First-principles data

[rigid-ion Morse (force field)] barium zincate [R-3m] (remark: doubtful: it relaxed to a cell whose proportions differ from the given one's by over 8%): mean atomic volume = 22.8 Å³/atom; vs measured: BaZnO2 (P3121): volume 16.84 Å³/atom (diffraction)
[SevenNet-0 (machine-learned potential)] HfVMo2N4 [P3m1]: mean atomic volume = 10.3 Å³/atom
[DFT (r2SCAN)] Ba4SrCa5 [P4/mmm]: mean atomic volume = 53.6 Å³/atom
[r2SCAN+rVV10] LiTlHfCl6 [P-31c]: mean atomic volume = 27.9 Å³/atom